Computed values

compound; space group; system; theory; cell volume per atom [Å³/atom]; measured
sodalite-type Mg4N12P6S; -; -; DFT (r2SCAN); 12; volume = 12.37 Å³/atom (diffraction)
Al2Te3; I41md, No. 109; -; r²SCAN+D3(BJ); 35; -
Cs3RbNp2Te6; C2/m; -; r²SCAN+rVV10; 43; -
Th3P4-type As4Pa3; -; -; DFT (r2SCAN); 23; -
Al4Ge2NiY2; I4/mmm, No. 139; -; DFT (r2SCAN); 18; -
GaMn2Pd5; Pbam, No. 55; -; DFT (r2SCAN); 15; -
Ca2InAl; Fm-3m; -; DFT (r2SCAN); 27; -
GePt2Sc; P63/mmc, No. 194; -; DFT (r2SCAN); 17; -
In2SbSe5; C2/m, No. 12; no spin; r²SCAN+rVV10; 26; -
C3SiTi8; R-3m, No. 166; -1.2% biaxial strain in the (10-10) plane; DFT (PBEsol); 14; -
Cd2ZnS2Te; P3m1; +0.75% uniaxial strain along [1-100]; DFT (PBEsol); 26; -
D0a MoNi3; -; +2.4% biaxial strain in the (010) plane; DFT (r2SCAN); 12; unstrained MoNi3 (Pmmn): volume = 11.90 Å³/atom (diffraction)